HSE06+D3 predicts that BeS (space group P-3m1) has a calculated E_g of 4.65 eV. Experiment gives BeS (F-43m) a band gap of 5.5 eV.
revPBE0 predicts that Cd2Zn3S3Te2 (space group R3m) has a calculated minimum direct band gap of 1.363 eV.
r²SCAN+rVV10 gives Hf(SO4)2·4H2O (space group Fddd) an E_f of -1.60 eV atom⁻¹.
DFT (r2SCAN) predicts that the Gd_La defect (site 2 of 3) in La5NS4 (space group C2/m) (1 in 15) has a substitutional energy of 0.26 eV.
PET-OMat-S (machine-learned potential) gives V6RuCo (space group Pm-3) (+0.5% uniaxial strain along [001]) a cell volume per atom of 13.1 Å³ per atom.
DFT (r2SCAN) gives CaLa2BSn (space group C2/m) a cell volume per atom of 29.0 Å³ per atom.
rVV10 predicts that PbGeBr4 (space group C2/m) (remark: without LO-TO splitting) has a maximum zone-center phonon frequency (no LO-TO splitting) of 153 1/cm.
DFT (r2SCAN) predicts that Mn4Co8Al3Ge (space group R-3m) has a magnetisation μ_0M of 1.11 T and a spin polarization of the density of states at the Fermi level of 60 %.
r²SCAN+U+rVV10 gives Ga2TiF6 (space group P-3m1) an electron band mass of 17.00 mₑ.
r²SCAN+rVV10 gives NaPF6 (space group Fm-3m) a cell volume per atom of 14.3 Å³ per atom. In the lab, it shows a volume of 13.79 Å³/atom (diffraction).
DFT (r2SCAN) predicts that Ba6Pd2Zn (space group P-31m) has an E_f of -0.32 eV atom⁻¹.
HLE17 gives BaNb2O6 (space group C2/m) (remark: doubtful) an orientationally averaged effective hole mass (harmonic average) of 3.386 mₑ.
r²SCAN+U predicts that Ba2CoInO5 (space group P2_1) (at 300 K) has a phonon frequency below which 50% of the heat is carried for a grain size of 100 nm of 58 1/cm and a phonon frequency below which 90% of the heat is carried for a grain size of 100 nm of 158 1/cm.
hybrid DFT (HSE06) gives CsAg5S3 (space group Pmma) a calculated E_g of 0.86 eV.
r²SCAN+rVV10 gives CrVS4 (space group P-6m2) an energy above the convex hull of 103 meV per atom, a cohesive energy (E_coh) of 4.37 eV atom⁻¹ and a density ρ of 3.68 g cm⁻³.
DFT (r2SCAN) predicts that Fe3Ni2Ir (space group Cmmm) has an electronic DOS at the Fermi energy of 0.75 per eV per atom.
DFT (r2SCAN) predicts that Sr2BiTaO6 (space group C2/m) (remark: has imaginary modes) has a min. phonon freq. (imag. as negative) of -82 1/cm and a frequency of the highest phonon mode of 784 1/cm.
DFT (r2SCAN) gives Sr6Pt2Ag (space group P-31m) (remark: metallic, and in good metals electrons carry most of the heat) a bulk/shear modulus ratio of 2.23, a longitudinal speed of sound of 2.86 km/s, a transverse wave speed c_T of 1.52 km/s, a Debye-averaged speed of sound of 1.69 km/s, a Θ_D of 148 K and a minimum lattice thermal conductivity κ_min of 0.28 W/mK.
hybrid DFT (HSE06) predicts that O vacancy in BaAl4O7 (space group Pmn21) (site 4b at 0.13 0.73 0.83) (remark: further charges may be stable) has a (2+/0) CTL above the VBM of 3.89 eV and a (2+/0) CTL below the CBM of 2.17 eV.
r²SCAN+rVV10 on a learned potential's paths gives Se migration by the vacancy mechanism in rhombohedral Sb2Se3 (space group R-3m) (charge: -2, path: the easiest that leads in all three directions) an activation energy for migration in all three dimensions of 1.52 eV.
DFT (r2SCAN) gives Ta2N (space group P-31m) (at 300 K) a 50% quantile of the κ_L-weighted phonon frequency distribution of 106 1/cm and a 90% quantile of the κ_L-weighted phonon frequency distribution of 165 1/cm.
r²SCAN with HSE06 band edges gives Li on Sn's site in rutile SnO2 (space group P42/mnm) (remark: further charges may be stable) a zero-phonon transition energy for electron capture by the q = -2 defect of 0.72 eV, a mean energy of the phonons coupled to electron capture by a center of charge -2 of 53 meV and a classical barrier for nonradiative electron capture in the -2 charge state of 0.03 eV.
DFT (r2SCAN) predicts that V6NiIr (space group Pm-3) has a V-3d N(E_F) per eV per V atom of 0.97, a Ni-3d N(E_F) per eV per Ni atom of 1.02 and an Ir-5d N(E_F) per eV per Ir atom of 0.18.
DFT (r2SCAN) gives Sr2CuSi3 (space group Fmmm) a plasma frequency ω_p of 1.68 eV, a root-mean-square Fermi velocity of 4.46 ×10⁵ m/s, an interconnect figure of merit ρλ of 78.7 ×10⁻¹⁶ Ω m², a ħω_p,min of 1.24 eV, an ω_p,max of 1.94 eV and a ρ_0λ along the best axis of 61.0 ×10⁻¹⁶ Ω m².